Calculated properties

Crystal & Space group & System & experiment & Functional & Mean atomic volume [Å3/atom] \\
\hline
monoclinic CaAgCoF6 & Cc, No. 9 & - & - & r2SCAN+U & 12.9 \\
orthorhombic ordered K0.5Na0.5C & Pmmn, No. 59 & - & - & DFT-LDA & 18.2 \\
MgCdPd3Si & R3m & +0.8% uniaxial strain along [1-100] & - & DFT (r2SCAN) & 16.2 \\
tetragonal Ba2AgAu3Ga4 & P-4m2, No. 115 & - & - & DFT (r2SCAN) & 22.9 \\
rhombohedral Ti7Al6 & R-3m, No. 166 & - & - & DFT (r2SCAN) & 16.4 \\
hexagonal ScPdGe & P-62m, No. 189 & - & - & hybrid DFT (HSE06) & 17.1 \\
hexagonal Hf2SiC & P63/mmc, No. 194 & - & - & MACE-MPA-0 (machine-learned potential) & 15.6 \\
CaYGa & Cmcm & - & - & DFT (r2SCAN) & 30.2 \\
orthorhombic Ca2Rh2CuSi3 & Amm2, No. 38 & - & - & DFT (r2SCAN) & 17.6 \\
monoclinic Mg8Ag2Au & C2/m, No. 12 & - & - & DFT (r2SCAN) & 20.0 \\
antiperovskite Sr3SnO & - & - & - & PET-OMat-S (machine-learned potential) & 27.9 \\
Ta2Nb & P4/nmm & - & - & DFT-LDA & 17.2 \\
orthorhombic cobalt monoboride & Pnma, No. 62 & - & volume 7.86 Å³/atom (diffraction) & DFT (r2SCAN) & 7.6 \\
tetragonal K2FeP2O7 & P-421m, No. 113 & - & - & r2SCAN+U & 15.1 \\
monoclinic Cr2Ta2C3 & C2/m, No. 12 & - & - & DFT (PBEsol) & 10.7 \\
monoclinic NiIn4C2 & C2/m, No. 12 & - & - & r2SCAN+rVV10 & 18.7 \\